Calculations on Pm-3m ZrRh3(110) on Cc Cu2SnS3(010) with r2SCAN+rVV10 (remark: this method failed a lab check: work of separation) yield a work of separation of 3.03 J/m².

With r2SCAN+rVV10, we obtain for rhombohedral bismuth telluride (remark: without LO-TO splitting) a highest zone-center phonon frequency of 146 cm-1. As measured, it has a highest zone-centre phonon of 132.1 cm⁻¹ (Raman).

With DFT-r2SCAN, we obtain for Ba2PdZn3Sn4 in P-4m2 an electrons per atom (filled shells, Sn 5s) of 1.7, a band centre from the Fermi level (filled shells, Sn 5s) of -7.26 eV, an electrons per atom (filled shells, Sn 5p) of 3.5 and a band centre from the Fermi level (filled shells, Sn 5p) of -2.48 eV.

Calculations on holes in sulvanite Cu3NbTe4 in P-43m with HSE06 + spin-orbit coupling yield a Seebeck coefficient at 300 K (doping 1e+18 per cm³) of 444 μV/K, a Seebeck coefficient at 300 K (doping 1e+19 per cm³) of 251 μV/K, a Seebeck coefficient at 300 K (doping 1e+20 per cm³) of 96 μV/K and a Seebeck coefficient at 300 K (doping 1e+21 per cm³) of 36 μV/K.

Calculations on La$_2$Zn$_3$InAl$_4$ in Amm2 with MACE-MPA-0 (machine-learned potential) yield a lowest optical phonon at the zone centre (negative if imaginary) of 66.41 cm⁻¹.

With DFT-r2SCAN, we obtain for Li$_4$P$_2$O$_8$·4H$_2$O in P2$_1$/c a bulk modulus of 41 GPa.

Calculations on Ag2FeGaO4 in P-3m1 with r2SCAN+U yield a volume of 12.2 Å³/atom.

With r2SCAN+rVV10, we obtain for C$_{11}$H$_{16}$N$_2$O$_6$Zn in P1 a shear modulus of 10.3 GPa, a Young's modulus of 27.7 GPa, a Poisson ratio of 0.34, a density of 1.81 g/cm³, a hydrostatic bulk modulus of 20.8 GPa and a universal anisotropy index of 11.

With DFT-r2SCAN, we obtain for SrNi$_2$Sn$_2$ in C2/m an interband ε2 (3 eV) of 8.5 and an interband ε2 (5 eV) of 6.6.

With r2SCAN+U, we obtain for MgCoSiO4 in Pnma a highest phonon frequency of 1036 cm-1, a highest longitudinal phonon frequency at gamma of 1036 cm-1, a mean phonon frequency of 443 cm-1, a Debye temperature of the mean phonon frequency of 849 K, a widest phonon gap of 214 cm-1 and a zero point energy of 82.3 meV/atom.

With DFT-r2SCAN, we obtain for Sr3In4Ge4 in Immm (remark: elastically unstable) an elastic constant (C44) of -0.6 GPa, an elastic constant (C55) of 6.0 GPa and an elastic constant (C66) of 19.3 GPa.

With r2SCAN+rVV10, we obtain for Rb$_3$NaTh$_3$S$_8$ in R$\bar{3}$m an energy above hull of 73 meV/atom, a cohesive energy of 5.11 eV/atom, a density of 4.45 g/cm³ and a formation energy with spin-orbit coupling of -1.956 eV/atom.

With r2SCAN+rVV10, we obtain for Mg2In3Bi2 in C2/m a nearest neighbours (Mg–Bi) of 3.03 Å and a nearest neighbours (Mg–In) of 3.04 Å.

Calculations on Sr2Zn2AsP2 in C2/m with r2SCAN shifted to the HSE06 gap yield a refractive index at 589 nm (along b) of 3.43, a refractive index at 589 nm (at 5° from a) of 3.42 and a refractive index at 589 nm (nearly perpendicular to the ab plane) of 3.83.

Calculations on R-3m Ti5Al2C3(0001) on R-3m KErS2(0001) with r2SCAN+rVV10 (remark: this method failed a lab check: work of separation) yield a work of separation of 0.32 J/m².

Calculations on Si on V's site in LiVO2(TeO3) in P212121 with r2SCAN with HSE06 band edges yield a transition level above valence band (0/-1) of 1.58 eV and a transition level below conduction band (0/-1) of 2.43 eV.

Calculations on a fluorine-for-sulfur substitution (F$_\text{S}$) in Ag$_3$VSe$_3$S in R3m (growth conditions giving the lowest defect formation energy) with r2SCAN+rVV10 with HSE06 band edges yield a formation energy with Fermi level at valence band top (charge +1) of 1.21 eV, a formation energy with Fermi level at valence band top (charge 0) of 1.31 eV and a formation energy with Fermi level at valence band top (charge -1) of 2.72 eV.

Calculations on BiC3N3H6S6 in P-1 with r2SCAN+rVV10 yield a formation energy of -0.15 eV/atom.

Calculations on TlVCl$_6$ in R$\bar{3}$ with r2SCAN+rVV10 yield a mean Bader basin volume (Tl) of 28.8 Å³, a mean Bader basin volume (V) of 7.7 Å³ and a mean Bader basin volume (Cl) of 25.9 Å³.

Calculations on Sr$_6$Co$_2$RuO$_{12}$ in C2/m with r2SCAN+U yield a net magnetic moment of 0.29 μB/atom.

With DFT-r2SCAN, we obtain for Ti3In in Pm-3m an interband ε2 (3 eV) of 14 and an interband ε2 (5 eV) of 6.1.

Calculations on W$_2$AlGe$_3$ in P4mm with DFT-r2SCAN yield an electrons per atom (filled shells, Ge 4p) of 2.7 and a band centre from the Fermi level (filled shells, Ge 4p) of -4.14 eV.

Calculations on Y$_6$CoRh$_5$ in Cmmm with DFT-r2SCAN yield an elastic constant (C44) of 39.5 GPa, an elastic constant (C55) of 39.4 GPa and an elastic constant (C66) of 51.6 GPa.

Calculations on Mg$_7$Zn$_2$Al$_2$ in C2/m with DFT-r2SCAN yield a states at the Fermi level of 0.34 per eV per atom.

Calculations on CaMg2Rh in Cmcm with DFT-r2SCAN yield a resistivity times mean free path along worst axis of 19.8 ×10⁻¹⁶ Ω m².

Calculations on an indium-for-lead substitution (InPb) in Rb$_2$PbO$_3$ in Pnma (1 in every 4 substituted) with PBEsol+D3 yield a net spin moment of the cell of 1 μB and a largest spin moment on one atom of 0.618 μB.

Calculations on SrCa$_2$LaIr in P4/mmm with DFT-r2SCAN yield a calculated band gap of 0.00 eV.

With DFT-PBEsol, we obtain for BaSiSe$_3$ in C2/m a volume of 27.7 Å³/atom.

With PET-OMATPES (a learned potential that was trained on r2SCAN), at its own relaxed structure and not DFT's, we obtain for palladium silicide in P$\bar{6}$2m a formation energy of -0.68 eV/atom. When Pd2Si (P-62m) is measured, the formation enthalpy is -240 kJ/mol (298 K).

With DFT-r2SCAN, we obtain for LiDySe$_2$ in R$\bar{3}$m a bulk modulus of 45 GPa.

With r2SCAN+U shifted to the HSE06 gap, we obtain for Cs$_2$KU$_2$Si$_4$O$_{14}$ in P2/m a refractive index at 589 nm (along b) of 1.68, a refractive index at 589 nm (at 35° from c) of 1.71 and a refractive index at 589 nm (at 53° from a) of 1.78.

Calculations on Al$_7$P$_3$As$_3$Sb in Imm2 with PET-OMAD-S (machine-learned potential) yield a volume of 22.6 Å³/atom.